Computed values

## monoclinic BaGa₂Ge₂O₈ (P2₁/c)
r²SCAN results
CBM effective mass: 0.43 mₑ

## orthorhombic Ce₂US₆ (Immm)
r2SCAN shifted to the HSE06 gap results
calculated energy difference ΔE (absorption onset minus band gap): 0.10 eV
optical absorption edge at 10 μm⁻¹ (direct transitions only): 1.46 eV
α_dir(589 nm): 2.9 per μm
limiting efficiency of a 0.5-micrometre-thick solar cell based on the direct absorption spectrum: 29.9 %

## BaTi0.905Sn0.095O3 (Pm-3m), random alloy
r²SCAN results
remark: The cell didn't keep the structure that is given, since the atoms of one kind of site moved 0.12 Å together, so its values are those of a distorted form
average volume per atom: 13 Å³ per atom

## monoclinic Ca₃UHf₂N₆ (C2/m)
r²SCAN results
magnitude of the spin contribution to the uranium magnetic moment in the presence of SOC: 0.81 Bohr magnetons
net spin magnetisation including spin-orbit coupling: 1.00 μB per formula unit

## triclinic Ba₃Bi₂O₆ (P-1), hole-type charge carriers
HSE06+SOC results
remark: The holes are so heavy that they may hop rather than move in bands, which the calculation assumes
300 K Seebeck coefficient when doped to 1e+18 carriers per cubic centimeter: 655 uV/K
300 K Seebeck coefficient when doped to 1e+19 carriers per cubic centimeter: 457 uV/K
300 K Seebeck coefficient when doped to 1e+20 carriers per cubic centimeter: 259 uV/K

## tetragonal Sc₄Ir₃Al (P4/mmm)
r²SCAN results
imaginary dielectric function ε_2 (interband only) at 0.5 eV: 44
imaginary dielectric function ε_2 (interband only) at 0.75 eV: 42
imaginary dielectric function ε_2 (interband only) at 1 eV: 57
imaginary dielectric function ε_2 (interband only) at 1.25 eV: 40
imaginary dielectric function ε_2 (interband only) at 1.5 eV: 24
imaginary dielectric function ε_2 (interband only) at 2 eV: 12

## tetragonal TiNi₂P₂ (I4/mmm)
r²SCAN results
average DOS within approximately ±0.2 eV of the Fermi level: 0.343 states/eV per atom
direction-averaged Drude plasma frequency: 3.150 eV
Drude ħω_p (ab-plane component): 3.177 eV
Drude ħω_p (c-axis component): 3.095 eV
⟨ρλ⟩ (orientational average): 19.75 10⁻¹⁶ Ω m²
ρλ perpendicular to the c-axis: 19.38 10⁻¹⁶ Ω m²

## antimonene/PtS₂ vdW heterojunction
HSE06 with r2SCAN's spin-orbit shift results
calculated energy gap of PtS₂: 2.62 eV
calculated energy gap of antimonene: 1.47 eV

## orthorhombic La₂Co₃Si₅ (Ibam)
r²SCAN results
ρ_calc: 6.12 g/cc
decomposition energy ΔE_d (compound minus competing phases): 40 meV per atom
cohesive energy: 5.16 eV/atom
N(E_F): 0.52 per eV per atom

## monoclinic Co₆NiPd (Pm), ordered Pm structure with 56% unlike-atom pairs
HSE06 results
remark: doubtful: it includes the strain energy of another functional's geometry
formation energy: -0.1 eV/atom

## monoclinic Sr₂PtGe (P2₁/m)
r²SCAN results
bare plasma frequency ω_pl: 1.97 eV
rms Fermi velocity ⟨v_F²⟩^(1/2): 4.13 ×10⁵ m/s
resistivity–mean free path product (ρλ): 60.7 ×10⁻¹⁶ Ω m²
min. plasma freq.: 0.84 eV
largest principal plasma frequency: 3.08 eV
product of bulk resistivity and mean free path (ρ_0λ) along the optimal axis: 28.2 ×10⁻¹⁶ Ω m²

## KTlSr2Cl6 (R3)
r2SCAN+rVV10 results
effective mass of conduction electrons within the a–b plane: 1.3 mₑ
c-axis electron effective mass: 0.68 mₑ

## tetragonal BaMgBiF (P4/nmm), Va_{F}
r2SCAN+rVV10 with HSE06 band edges results
(1+/0) thermodynamic transition level above the valence band edge: 1.01 eV
(1+/0) thermodynamic transition level below the conduction band edge: 0.49 eV

## Rb2CuI2Cl2 (Cmce)
r2SCAN+U+rVV10 results
E_above_hull: 21 meV per atom
ρ_calc: 4.04 g/cc
formation energy per atom including spin-orbit coupling: -1.360 eV/atom

## hexagonal BaS (P6₃/mmc)
r²SCAN results
bulk modulus B_0: 43 GPa
measured: BaS (Fm-3m): bulk modulus = 39.42 GPa (powder)

## SrGa2S4 (Cccm)
r²SCAN results
rigidity modulus: 24.3 GPa
elastic modulus: 60.5 GPa
Poisson's ratio: 0.24
ρ_calc: 3.53 g/cc
bulk modulus of elasticity: 37.7 GPa
universal anisotropy factor A_U: 0.55

## tetragonal SrMgSi₂P₄(100) (I-4), outermost layer P, subsurface P and SrMgSi₂
r²SCAN results
shift of the outer P atoms toward the vacuum, relative to the slab midplane: 0.16 Å

## orthorhombic Rb₂CuMnCl₅ (Cmc2₁)
r2SCAN+U+rVV10 results
E_above_hull: 39 meV per atom
ρ_calc: 3.29 g/cc

## AgCuSbS4 (Imma)
r²SCAN results
log-log slope of magnetic moment versus volume: -0.13
bulk modulus of elasticity: 64.2 GPa

## Ag2Mn3O8 (C2/m)
r2SCAN+U results
density of states at the Fermi level: 0.21 per eV per atom

## tetragonal SrNiPdGa₂ (I-4m2)
r²SCAN results
absolute value of the nuclear quadrupole coupling constant of nickel: 5.10 MHz
highest Ni NQR frequency: 2.55 MHz
V_zz(Pd): 5.07 ×10²¹ V/m²
electric field gradient asymmetry η at the palladium nucleus: 0.00
absolute value of the nuclear quadrupole coupling constant of palladium: 81.0 MHz
highest Pd NQR frequency: 24.3 MHz

## orthorhombic NaCdVO₄ (Cmcm)
r²SCAN results
E_above_hull: 63 meV per atom
cohesive energy: 4.73 eV/atom
ρ_calc: 4.37 g/cc

## nevskite (BiSe)
r2SCAN+SOC results
remark: The undoped crystal's own electrons and holes change the coefficient by 10 μV/K or more up to 10²⁰ per cm³ at 300 K, up to 10²⁰ at 600 K and up to 10²¹ at 900 K, and the second set's often at heavier doping and lower temperature too. Those values, of which some even have their sign reversed, hang on the overlap, and on giving electrons and holes the same relaxation time. r2SCAN can close a real gap. HSE06 gives these bands no gap
S (undoped, τ ∝ 1/DOS, 300 K): -43 uV/K
S (undoped, τ ∝ 1/DOS, 600 K): -59 uV/K
S (undoped, τ ∝ 1/DOS, 900 K): -51 uV/K

## monoclinic C₇H₁₄ClNO₂ (P2₁/m)
r2SCAN+rVV10 results
2p orbital population per C atom (occupied states): 2.8
band center ε_2p − E_VBM of occupied C states: -3.87 eV
1s orbital population per H atom (occupied states): 0.6
band center ε_1s − E_VBM of occupied H states: -4.54 eV
2p orbital population per O atom (occupied states): 4.7
band center ε_2p − E_VBM of occupied O states: -3.40 eV